Calculated properties

Crystal, Space group, Case, Theory, Result, measured
triclinic Ca1 Fe2 O14 P4, P-1, at 600 K, r²SCAN+U, 50% thermal conductivity accumulation frequency 78 cm-1; 90% thermal conductivity accumulation frequency 425 cm-1, -
WRu3, Imm2, -, r2SCAN, E_f 0.0 eV/atom, -
monoclinic La6 Pd1 Se5, C2/m, -, r²SCAN+rVV10, bare Drude plasma energy 1.82 eV; minimum unscreened plasma energy over polarizations 1.66 eV; first (lowest) plasmon energy 2.02 eV; width of the transparent region above the plasmon frequency 0.00 eV; quasi-static Q_LSPR (−ε1/ε2) at 633 nm 0.21; solar energy absorption of an opaque layer 52 %, -
Cs2SrCdCl6, Fm-3m, -, r²SCAN+D4, E_f -2.3 eV/atom, -
Nb, -, -, r2SCAN, lattice parameter a 3.305 angstrom; density 8.550 g/cc; average distance from each atom to its closest neighbor 2.862 angstrom; minimum distance from Nb to its nearest neighbors 2.862 angstrom; longest Nb–neighbour distance in the first coordination sphere 2.862 angstrom, "a = 3.307 Å (bcc, 298 K), density = 8.6 g/cm³ (fibre)"
monoclinic Ga2 Mg1 O6 Te1, C2/c, electrons in the conduction band, r²SCAN + SOC, "Seebeck coefficient (1e+18 cm⁻³ doping, 600 K) -624 uV/K; Seebeck coefficient (1e+19 cm⁻³ doping, 600 K) -426 uV/K; Seebeck coefficient (1e+20 cm⁻³ doping, 600 K) -232 uV/K; Seebeck coefficient (1e+21 cm⁻³ doping, 600 K) -73 uV/K", -
monoclinic Li3 O4 Ta1, C2/m, -3% biaxial strain in the (001) plane, DD-PBE0, calculated electronic band gap 4.4 eV, "unstrained Li3 O4 Ta1 (alloy, Fm-3m): band gap = 4.65 eV"
NaAgPdCl6, P42nm, -, r2SCAN, electron effective mass mn* (density of states) 1.5 m0; effective density of states for electrons at room temperature 4.6e+19 per cm³; energy of the next conduction band above the lowest one 0.00 eV; effective mass of a hole (m*h) 4.4 m0; effective hole mass for density of states calculations 12 m0; Nv at room temperature 1.1e+21 per cm³, -
NdMnSi2, Cmcm, -, r2SCAN, average Nd Bader charge 1.46 e; average Mn Bader charge 0.29 e; average Si Bader charge -0.87 e, -
Sr3Sn4, Cmcm, -, r2SCAN, DOS(EF) 0.43 per eV per atom, -
tetragonal Ga1 Nb1 Ni1 Ru1, I-4m2, -, r2SCAN, bare Drude plasma energy 1.73 eV; minimum unscreened plasma energy over polarizations 1.56 eV; first (lowest) plasmon energy 16.96 eV; solar energy absorption of an opaque layer 42 %; VLT (10 nm film) 13 %; hyperbolic window width 0.00 eV, -
monoclinic Ge4 S2 Se1 Te1, Cm, at 1 GPa, MACE-MPA-0 (machine-learned potential), softest optical mode frequency at q = 0 (negative if unstable) 59.81 cm-1, -